Computed values

Calculations on Ba3Al3SiGe2H3 (R3) with PET-OMAD-S (machine-learned potential) yield an average linear thermal expansion coefficient at 300 K of 14.64 10⁻⁶/K, a macroscopic Grüneisen parameter at 300 K of 1.298, a Cp at 300 K of 230.2 J/(mol K) and a S(298.15 K) of 321.0 J/(mol K).
With PET-OMAD-S (machine-learned potential), we obtain for the copper aluminum rhodium oxide Cu3AlRh2O6 (C2/m, no. 12) an average linear thermal expansion coefficient at 300 K of 4.670 10⁻⁶/K, a macroscopic Grüneisen parameter at 300 K of 0.826, a Cp at 300 K of 222.7 J/(mol K) and a S(298.15 K) of 227.3 J/(mol K).
With GGA-PBEsol, we obtain for the hafnium aluminum boride Hf3AlB8 (P6/mmm, no. 191) an average linear thermal expansion coefficient at 300 K of 5.833 10⁻⁶/K, a macroscopic Grüneisen parameter at 300 K of 1.526, a Cp at 300 K of 195.0 J/(mol K) and a S(298.15 K) of 165.1 J/(mol K).
Calculations on rock-salt BaO (Fm-3m, no. 225) with LDA yield an average linear thermal expansion coefficient at 300 K of 12.64 10⁻⁶/K, a macroscopic Grüneisen parameter at 300 K of 1.712, a Cp at 300 K of 47.68 J/(mol K) and a S(298.15 K) of 70.24 J/(mol K). In experiments on it, the linear thermal expansion coefficient is 17.8 10⁻⁶/K (cubic), the Grüneisen parameter is 1.56, the heat capacity is 47.28 J/(mol K) (rock salt, 298 K) and the standard entropy is 70.42 J/(mol K) (298 K).
Calculations on ordered Hf0.75Zr0.25N (Pm-3m, no. 221) with GGA-PBEsol yield an average linear thermal expansion coefficient at 300 K of 6.049 10⁻⁶/K, a macroscopic Grüneisen parameter at 300 K of 1.808, a Cp at 300 K of 40.08 J/(mol K) and a S(298.15 K) of 42.62 J/(mol K).
Calculations on Ga2SbP (P-4m2) with PET-OMAD-S (machine-learned potential) yield an average linear thermal expansion coefficient at 300 K of 5.811 10⁻⁶/K, a macroscopic Grüneisen parameter at 300 K of 0.670, a Cp at 300 K of 92.40 J/(mol K) and a S(298.15 K) of 131.52 J/(mol K).
With PET-OMAD-S (machine-learned potential), we obtain for the La-Sn-Pb compound LaSn2Pb (P4/mmm, no. 123) an average linear thermal expansion coefficient at 300 K of 14.52 10⁻⁶/K, a macroscopic Grüneisen parameter at 300 K of 1.564, a Cp at 300 K of 100.56 J/(mol K) and a S(298.15 K) of 207.12 J/(mol K).
With PET-OMAD-S (machine-learned potential), we obtain for anatase TiO2 (I41/amd) an average linear thermal expansion coefficient at 300 K of 6.032 10⁻⁶/K, a macroscopic Grüneisen parameter at 300 K of 1.189, a Cp at 300 K of 56.58 J/(mol K) and a S(298.15 K) of 52.29 J/(mol K). In the lab, TiO2 (I41/amd) shows a linear thermal expansion coefficient of 10.2 10⁻⁶/K (anatase, polycrystal), a heat capacity of 55.3 J/(mol K) (anatase, 298.15 K) and a standard entropy of 49.92 J/(mol K) (anatase, 298 K). In the lab, TiO2 (rutile, P42/mnm) shows a Grüneisen parameter of 1.65 (293 K).
With GGA-PBE, we obtain for rock-salt ScS (Fm-3m) an average linear thermal expansion coefficient at 300 K of 13.90 10⁻⁶/K, a macroscopic Grüneisen parameter at 300 K of 1.947, a Cp at 300 K of 47.06 J/(mol K) and a S(298.15 K) of 55.56 J/(mol K).
With PET-OMAD-S (machine-learned potential), we obtain for fcc Cu an average linear thermal expansion coefficient at 300 K of 15.72 10⁻⁶/K, a macroscopic Grüneisen parameter at 300 K of 2.081, a Cp at 300 K of 24.19 J/(mol K) and a S(298.15 K) of 31.84 J/(mol K). In the lab, it shows a linear thermal expansion coefficient of 16.6 10⁻⁶/K (fcc, 298 K), a Grüneisen parameter of 2.02 (fcc, 298 K), a heat capacity of 24.5 J/(mol K) (300 K) and a standard entropy of 33.3 J/(mol K) (from free-energy function at 298.15 K).
Calculations on the Ru-Al compound RuAl (R-3m, no. 166) with GGA-PBEsol yield an average linear thermal expansion coefficient at 300 K of 7.888 10⁻⁶/K, a macroscopic Grüneisen parameter at 300 K of 1.828, a Cp at 300 K of 45.88 J/(mol K) and a S(298.15 K) of 51.42 J/(mol K).
With PET-OMAD-S (machine-learned potential), we obtain for B4P3Sb (P-43m, no. 215) an average linear thermal expansion coefficient at 300 K of 3.490 10⁻⁶/K, a macroscopic Grüneisen parameter at 300 K of 0.709, a Cp at 300 K of 129.60 J/(mol K) and a S(298.15 K) of 106.64 J/(mol K).
With GGA-PBEsol, we obtain for ordered BeTe0.25Se0.75 (P-43m, no. 215) an average linear thermal expansion coefficient at 300 K of 7.179 10⁻⁶/K, a macroscopic Grüneisen parameter at 300 K of 0.867, a Cp at 300 K of 40.20 J/(mol K) and a S(298.15 K) of 45.94 J/(mol K).
With PET-OMAD-S (machine-learned potential), we obtain for ordered Na1.75Li0.25Se (P-43m, no. 215) an average linear thermal expansion coefficient at 300 K of 31.45 10⁻⁶/K, a macroscopic Grüneisen parameter at 300 K of 1.510, a Cp at 300 K of 74.58 J/(mol K) and a S(298.15 K) of 109.47 J/(mol K).
Calculations on rock-salt RbBr (Fm-3m) with GGA-PBEsol yield an average linear thermal expansion coefficient at 300 K of 39.80 10⁻⁶/K, a macroscopic Grüneisen parameter at 300 K of 1.635, a Cp at 300 K of 52.28 J/(mol K) and a S(298.15 K) of 108.18 J/(mol K). As measured, RbBr (Fm-3m) has a linear thermal expansion coefficient of 38.9 10⁻⁶/K (NaCl type), a Grüneisen parameter of 1.43 (NaCl structure, 298 K, thermal expansion data), a heat capacity of 52.8 J/(mol K) (fcc, 298 K) and a standard entropy of 110 J/(mol K) (298 K).
Calculations on Ru (Fm-3m, no. 225) with PET-OMAD-S (machine-learned potential) yield an average linear thermal expansion coefficient at 300 K of 7.358 10⁻⁶/K, a macroscopic Grüneisen parameter at 300 K of 2.472, a Cp at 300 K of 23.89 J/(mol K) and a S(298.15 K) of 30.31 J/(mol K). In the lab, Ru (P63/mmc) shows a standard entropy of 28.5 J/(mol K) (298.15 K, evaluated compilation). In the lab, Ru (hcp, P63/mmc) shows a linear thermal expansion coefficient of 6.4 10⁻⁶/K and a heat capacity of 23.3 J/(mol K) (293 K).
Calculations on rock-salt SnTe with GGA-PBEsol yield an average linear thermal expansion coefficient at 300 K of 18.23 10⁻⁶/K, a macroscopic Grüneisen parameter at 300 K of 2.001, a Cp at 300 K of 50.82 J/(mol K) and a S(298.15 K) of 99.92 J/(mol K). In experiments on SnTe (Fm-3m), the linear thermal expansion coefficient is 18.6 10⁻⁶/K (313 to 673 K, high-temperature X-ray diffraction), the heat capacity is 51.5 J/(mol K) (298.15 K) and the standard entropy is 98.7 J/(mol K) (298 K).
With GGA-PBEsol, we obtain for fcc Ca an average linear thermal expansion coefficient at 300 K of 20.11 10⁻⁶/K, a macroscopic Grüneisen parameter at 300 K of 1.055, a Cp at 300 K of 25.60 J/(mol K) and a S(298.15 K) of 42.30 J/(mol K). Experimentally, it has a linear thermal expansion coefficient of 22 10⁻⁶/K (below 300 C), a Grüneisen parameter of 1.2, a heat capacity of 25.31 J/(mol K) (α, 298.15 K) and a standard entropy of 41.42 J/(mol K) (α, 298.15 K).
Calculations on ordered AgIn0.5Ga0.5Te2 (I-4, no. 82) with GGA-PBEsol (remark: doubtful: differences from other cells or methods may come from unequal k-meshes, smearings or other settings) yield an average linear thermal expansion coefficient at 300 K of 6.318 10⁻⁶/K, a macroscopic Grüneisen parameter at 300 K of 0.691, a Cp at 300 K of 97.32 J/(mol K) and a S(298.15 K) of 183.60 J/(mol K).
With GGA-PBEsol, we obtain for the Nb-V compound NbV (Pm-3m, no. 221) an average linear thermal expansion coefficient at 300 K of 7.856 10⁻⁶/K, a macroscopic Grüneisen parameter at 300 K of 1.635, a Cp at 300 K of 50.02 J/(mol K) and a S(298.15 K) of 67.06 J/(mol K).
With GGA-PBEsol, we obtain for D022 TaAl3 (I4/mmm) an average linear thermal expansion coefficient at 300 K of 8.786 10⁻⁶/K, a macroscopic Grüneisen parameter at 300 K of 1.564, a Cp at 300 K of 89.28 J/(mol K) and a S(298.15 K) of 96.16 J/(mol K). In experiments on TaAl3 (I4/mmm), the linear thermal expansion coefficient is 11.7 10⁻⁶/K.
Calculations on fcc Pd with LDA yield an average linear thermal expansion coefficient at 300 K of 9.594 10⁻⁶/K, a macroscopic Grüneisen parameter at 300 K of 2.244, a Cp at 300 K of 25.46 J/(mol K) and a S(298.15 K) of 35.05 J/(mol K). Measurements on it find a linear thermal expansion coefficient of 11.76 10⁻⁶/K (fcc, 293 K), a Grüneisen parameter of 2.23 (fcc), a heat capacity of 25.8 J/(mol K) (273 to 373 K, mean, 99.5% commercial purity) and a standard entropy of 38 J/(mol K) (cubic).
Calculations on c-AsB (external pressure of 12 GPa) with GGA-PBEsol yield an average linear thermal expansion coefficient at 300 K of 2.603 10⁻⁶/K, a macroscopic Grüneisen parameter at 300 K of 0.691, a Cp at 300 K of 32.60 J/(mol K) and a S(298.15 K) of 29.84 J/(mol K). Experiment gives AsB (F-43m) at ambient pressure a Grüneisen parameter of 0.82 (295 K, from measured expansion), a heat capacity of 34.99 J/(mol K) (298 K) and a standard entropy of 31.5 J/(mol K) (298 K). Experiment gives AsB (cubic, F-43m) at ambient pressure a linear thermal expansion coefficient of 3.85 10⁻⁶/K (X-ray diffraction).
With GGA-PBEsol, we obtain for ordered Sc0.25In0.75N (Pm-3m, no. 221) an average linear thermal expansion coefficient at 300 K of 10.58 10⁻⁶/K, a macroscopic Grüneisen parameter at 300 K of 2.094, a Cp at 300 K of 42.52 J/(mol K) and a S(298.15 K) of 45.42 J/(mol K).